Computed values

CeCoSi (P4/nmm)
functional: DFT-r2SCAN
energy above hull: 0.0 meV/atom
cohesive energy: 5.10 eV/atom
states at Fermi level: 0.89 per eV per atom
unenhanced Sommerfeld coefficient: 6.27 mJ/(mol K²)
density: 6.77 g/cm³
expt.: Sommerfeld coefficient = 23.91 mJ/(mol K²) (in the antiferromagnetic phase, below 6 K, from the heat capacity, on a polycrystal)

Ni$_3$InTe$_2$ (I4/mmm)
functional: DFT-r2SCAN
energy above hull: 91 meV/atom
cohesive energy: 3.62 eV/atom
states at Fermi level: 0.46 per eV per atom
unenhanced Sommerfeld coefficient: 6.54 mJ/(mol K²)
density: 7.75 g/cm³
formation energy with spin-orbit coupling: -0.129 eV/atom

BaAu$_2$GaGe (I-4m2)
functional: DFT-r2SCAN
energy above hull: 38 meV/atom
cohesive energy: 3.67 eV/atom
states at Fermi level: 0.44 per eV per atom
unenhanced Sommerfeld coefficient: 5.15 mJ/(mol K²)
density: 9.63 g/cm³
formation energy with spin-orbit coupling: -0.572 eV/atom

Er$_2$RuAu$_3$Sn$_2$ (P-4m2)
functional: PBEsol+DMFT
electronic heat capacity coefficient γ: 15.576 mJ/(mol K²)

CaMg$_2$Sb$_2$ (C2/m)
functional: DFT-PBEsol
mean linear thermal expansion coefficient at 300 K: 14.04 10⁻⁶/K
mean Grüneisen parameter at 300 K: 1.268
heat capacity at constant pressure at 300 K: 120.10 J/(mol K)
entropy at 298.15 K: 180.55 J/(mol K)

Ti3Ni4Si4 (Immm)
functional: DFT-r2SCAN
energy above hull: 3 meV/atom
cohesive energy: 5.46 eV/atom
states at Fermi level: 0.17 per eV per atom
unenhanced Sommerfeld coefficient: 4.3 mJ/(mol K²)
density: 5.79 g/cm³

(SnO$_2$)$_{0.7}$(MgO)$_{0.3}$ glass
functional: r²SCAN+rVV10
remark: a learned potential made the glass
vibrational entropy at 300 K: 2.27 k_B per atom
zero-point energy: 69.4 meV/atom

RbKCd$_2$P$_2$ (P-3m1)
functional: r²SCAN+rVV10
vibrational entropy (50 K): 40.2 J/(mol K)
vibrational entropy (100 K): 102.0 J/(mol K)
vibrational entropy (200 K): 187.2 J/(mol K)
vibrational entropy (298 K): 242.4 J/(mol K)
vibrational entropy (600 K): 344.4 J/(mol K)
vibrational entropy (1000 K): 420.0 J/(mol K)

Na$_5$WSbSe$_8$ (C2), element: Na
functional: a learned potential, harmonic, at constant volume, without any electrons' part, on a structure that the potential relaxed and DFT didn't
harmonic heat capacity at 298 K by a learned potential: 358 J/(mol K)

MgPt$_9$In$_2$ (P4/mmm)
functional: DFT-r2SCAN
energy above hull: 2 meV/atom
cohesive energy: 5.30 eV/atom
states at Fermi level: 0.77 per eV per atom
unenhanced Sommerfeld coefficient: 21.7 mJ/(mol K²)
density: 17.56 g/cm³
formation energy with spin-orbit coupling: -0.464 eV/atom

Sr$_3$NiSn$_3$ (C2/m)
functional: DFT-r2SCAN
energy above hull: 66 meV/atom
cohesive energy: 3.45 eV/atom
states at Fermi level: 0.46 per eV per atom
unenhanced Sommerfeld coefficient: 7.63 mJ/(mol K²)
density: 5.38 g/cm³
formation energy with spin-orbit coupling: -0.617 eV/atom

PtZn$_3$ (Pmmn)
functional: DFT-r2SCAN
energy above hull: 16 meV/atom
cohesive energy: 2.95 eV/atom
states at Fermi level: 0.27 per eV per atom
unenhanced Sommerfeld coefficient: 2.52 mJ/(mol K²)
density: 11.58 g/cm³
formation energy with spin-orbit coupling: -0.409 eV/atom

La$_2$Pd$_6$As$_3$ (P-62m)
functional: DFT-r2SCAN
energy above hull: 10 meV/atom
cohesive energy: 4.65 eV/atom
states at Fermi level: 0.33 per eV per atom
unenhanced Sommerfeld coefficient: 8.6 mJ/(mol K²)
density: 8.91 g/cm³

Sc$_2$NiAl$_4$Si$_2$, film with its surfaces parallel to the (001) planes, slab thickness of about 9 Å, indexed in the ordered cell, Sc atoms nearest the surface replaced with Lu
functional: PBEsol+DMFT
electronic heat capacity coefficient γ: 9.729 mJ/(mol K²)

HfZrCO (P4/mmm)
functional: PET-OMAD-S (machine-learned potential)
entropy at 298.15 K: 91.56 J/(mol K)

CaHfAu$_4$ (P4/mmm)
functional: DFT-r2SCAN
energy above hull: 50 meV/atom
cohesive energy: 4.32 eV/atom
states at Fermi level: 0.35 per eV per atom
unenhanced Sommerfeld coefficient: 4.92 mJ/(mol K²)
density: 14.26 g/cm³
formation energy with spin-orbit coupling: -0.641 eV/atom

Ti3BiH (Pm-3m)
functional: DFT-r2SCAN
energy above hull: 19 meV/atom
cohesive energy: 4.04 eV/atom
states at Fermi level: 0.62 per eV per atom
unenhanced Sommerfeld coefficient: 7.35 mJ/(mol K²)
density: 7.85 g/cm³
formation energy with spin-orbit coupling: -0.275 eV/atom

Ag$_3$PtBr$_2$Cl$_6$ (C2/m)
functional: r²SCAN+rVV10
energy above hull: 25 meV/atom
cohesive energy: 2.80 eV/atom
states at Fermi level: 0.57 per eV per atom
unenhanced Sommerfeld coefficient: 16.1 mJ/(mol K²)
density: 5.24 g/cm³
formation energy with spin-orbit coupling: -0.595 eV/atom

Ca$_2$MgPt$_2$ (Immm)
functional: DFT-r2SCAN
isochoric heat capacity (50 K): 45.5 J/(mol K)
isochoric heat capacity (100 K): 85.5 J/(mol K)
isochoric heat capacity (200 K): 111.5 J/(mol K)
isochoric heat capacity (298 K): 118.5 J/(mol K)
isochoric heat capacity (600 K): 123.0 J/(mol K)
isochoric heat capacity (1000 K): 124.0 J/(mol K)

Au(SeH)Se (C2/m)
functional: r²SCAN+rVV10
energy above hull: 35 meV/atom
cohesive energy: 2.90 eV/atom
states at Fermi level: 0.04 per eV per atom
unenhanced Sommerfeld coefficient: 0.40 mJ/(mol K²)
density: 7.28 g/cm³
formation energy with spin-orbit coupling: -0.020 eV/atom

MgFe$_2$SiP (I4mm)
functional: PBEsol+DMFT
electronic heat capacity coefficient γ: 14.200 mJ/(mol K²)

SrPdCu (Imma)
functional: DFT-r2SCAN
energy above hull: 45 meV/atom
cohesive energy: 3.62 eV/atom
states at Fermi level: 0.25 per eV per atom
unenhanced Sommerfeld coefficient: 1.80 mJ/(mol K²)
density: 7.35 g/cm³

Lu$_2$GeO$_5$ (Pnma)
functional: DFT-r2SCAN
isochoric heat capacity (50 K): 24.8 J/(mol K)
isochoric heat capacity (100 K): 64.0 J/(mol K)
isochoric heat capacity (200 K): 121.6 J/(mol K)
isochoric heat capacity (298 K): 152.8 J/(mol K)
isochoric heat capacity (600 K): 184.8 J/(mol K)
isochoric heat capacity (1000 K): 193.6 J/(mol K)

IrB3 (P63/mmc)
functional: DFT-r2SCAN
energy above hull: 110 meV/atom
cohesive energy: 6.45 eV/atom
states at Fermi level: 0.41 per eV per atom
unenhanced Sommerfeld coefficient: 3.92 mJ/(mol K²)
density: 10.93 g/cm³
formation energy with spin-orbit coupling: -0.020 eV/atom

Pd$_2$CuIn (P4/mmm)
functional: PBEsol+DMFT
electronic heat capacity coefficient γ: 2.064 mJ/(mol K²)

L12 VPt$_3$
functional: PBEsol+DMFT
electronic heat capacity coefficient γ: 40.28 mJ/(mol K²)

half-Heusler TiPdSn
functional: DFT-r2SCAN
vibrational entropy (50 K): 8.4 J/(mol K)
vibrational entropy (100 K): 30.9 J/(mol K)
vibrational entropy (200 K): 70.5 J/(mol K)
vibrational entropy (298 K): 97.5 J/(mol K)
vibrational entropy (600 K): 148.2 J/(mol K)
vibrational entropy (1000 K): 186.0 J/(mol K)

SrCu$_2$F$_6$ (Pnma)
functional: PET-OMat, harmonic, at constant volume, on a structure that the potential relaxed and DFT didn't
harmonic heat capacity at 298 K by a learned potential: 198.9 J/(mol K)

ZrIr$_2$ (Fd-3m)
functional: DFT-r2SCAN
energy above hull: 117 meV/atom
cohesive energy: 7.39 eV/atom
states at Fermi level: 0.88 per eV per atom
unenhanced Sommerfeld coefficient: 6.24 mJ/(mol K²)
density: 15.69 g/cm³
formation energy with spin-orbit coupling: -0.759 eV/atom

LaPd$_3$B (Pm-3m)
functional: PBEsol+DMFT
electronic heat capacity coefficient γ: 8.655 mJ/(mol K²)

YSn$_2$ (Cmcm)
functional: DFT-r2SCAN
heat capacity at constant pressure at 300 K: 75.3 J/(mol K)
specific heat at 300 K: 0.231 J/(g K)
electrons part of heat capacity: 0.9 J/(mol K)

Zr$_2$FePd (P4/mmm)
functional: PBEsol+DMFT
electronic heat capacity coefficient γ: 18.828 mJ/(mol K²)